Calculated properties

RbMgVO₄ (F4̄3m); r2SCAN meta-GGA; mean atoms-in-molecules (AIM) charge on Rb: 0.91 e; mean atoms-in-molecules (AIM) charge on Mg: 1.75 e; mean atoms-in-molecules (AIM) charge on V: 2.30 e; mean atoms-in-molecules (AIM) charge on O: -1.24 e
FeNiAl₂ (P4/mmm); RPA@PBEsol (remark: doubtful: it includes the strain energy of another functional's geometry); enthalpy of formation: -0.45 eV/atom; vs experiment: AlFe0.5Ni0.5 (alloy, Pm-3m): formation enthalpy = -89 kJ/mol (high-temperature direct synthesis calorimetry)
CdSnSb2 (I-42d), at 600 K; r2SCAN+rVV10; median mean free path (MFP) of heat-conducting phonons: 75 nm; median vg of heat-carrying phonons: 1.8 km/s; τ_median of heat-conducting phonons: 41 ps
Y₂RhGa (P2₁/m); r2SCAN meta-GGA; N(EF): 0.87 per eV per atom
ordered Zn₀.₅Hg₀.₅O (C2/c), -4.5% biaxial strain in the (001) plane, other dimensions held; DFT (PBEsol); lowest q = 0 optical phonon frequency ν_opt (minus sign if imaginary): 39.92 cm^-1
Sc₆Co₁₆Si₇ (Fm3̄m); r2SCAN meta-GGA; Sc-site Vzz: 2.36 ×10²¹ V/m²; quadrupole asymmetry parameter for scandium: 0.00; modulus of the scandium nuclear quadrupole coupling e²Qq/h: 12.6 MHz; highest Sc NQR frequency: 2.69 MHz
amorphous Sb34As20Se46; r2SCAN+rVV10 (remark: a learned potential made the glass); mass density: 5.19 g/cm3
Mg₂VO₂(BO₃) (Pbam); r2SCAN+U; band-gap shift per unit pressure: -1.6 meV/GPa; calculated band gap volume deformation potential: 0.27 eV; calculated volume deformation potential of the minimum direct band gap: 0.71 eV; logarithmic volume derivative of the magnetic moment: 0.13; bulk modulus: 170 GPa